Computed values

formula & space group & functional & SOC-corrected r2SCAN band gap [eV] & observed \\
\hline
ordered Rb0.25K0.5Na0.25I & P2/m & r²SCAN+SOC & 4.10 & - \\
Li3AlMo2O6(AsO4)2 & P-1 & r²SCAN+SOC & 3.35 & - \\
Zn2Ge3O8 & P4332 & r²SCAN+SOC & 3.35 & - \\
C15H8O7S & P-1 & r²SCAN+SOC & 1.54 & - \\
YAuSnTe3 & P21/m & r²SCAN+SOC & 0.54 & - \\
GaSe & P-6m2 & r²SCAN+SOC & 1.44 & band gap 2.0 eV (300 K) \\
Cs2Rb2P2O7 & C2/m & r²SCAN+SOC & 5.20 & - \\
LiBaClF2 & Cmcm & r²SCAN+SOC & 7.03 & - \\